Simulation summary

Q: What does PBEsol+D3(BJ) give for cubic Be3HgS4 (P-43m, cubic)?
A: The elastic constant C44 is 46.62 GPa, the Poisson's ratio (Hill average) is 0.313, the longitudinal speed of sound in a polycrystal is 5.610 km/s, the transverse speed of sound in a polycrystal is 2.928 km/s and the elastic Debye temperature is 384.2 K.

Task: estimate the r2SCAN+rVV10 result for the (11-20) surface of AuCrTe2 (R-3m) (5.9 Å film) (remark: doubtful: it includes the strain energy of another functional's geometry).
Answer: surface energy 0.62 J/m²

Task: estimate the r2SCAN result for LaMnCoSi2 (I-4m2).
Answer: nearest neighbours (Co–Si) 2.41 Å, nearest neighbours (Mn–Si) 2.41 Å and nearest neighbours (La–Si) 3.17 Å

Q: What does r2SCAN give for monoclinic Gd4VO4Se4 (C2/m, monoclinic)?
A: The electrons per atom (filled shells, Gd 5d) is 1.4, the band centre from the valence band top (filled shells, Gd 5d) is -3.39 eV, the electrons per atom (filled shells, Gd 4f) is 7.1, the band centre from the valence band top (filled shells, Gd 4f) is -4.12 eV, the electrons per atom (filled shells, V 3d) is 3.3 and the band centre from the valence band top (filled shells, V 3d) is -2.76 eV.

Q: What does PBEsol+U give for Ag3InF8 (P1)?
A: The static permittivity is 5.7.

Task: estimate the r2SCAN+U result for the (201) orthorhombic BaGdFe2O5 surface (Pmma, orthorhombic) (terminated by a half layer of Ba, with 2 O beneath).
Answer: surface energy 0.90 J/m²

Task: estimate the HSE06 result for ilmenite-type calcium metastannate (biaxially strained by -1.5% in the (0001) plane).
Answer: lattice constant a 5.418 Å, lattice constant c 15.56 Å, density 5.209 g/cm³, mean distance to the nearest neighbour 2.086 Å, shortest distance from Ca to its first shell of neighbours 2.275 Å and longest distance from Ca to its first shell of neighbours 2.461 Å
When unstrained CaSnO3 (R-3) is measured, a = 5.487, c = 15.287 Å (diffraction). When unstrained CaSnO3 (perovskite type, Pnma) is measured, the density is 5.572 g/cm³ (X-ray cell volume).

Q: What does r2SCAN+rVV10 give for Rb6GeCl8 (R-3)?
A: The mean electron mass is 3.30 electron masses.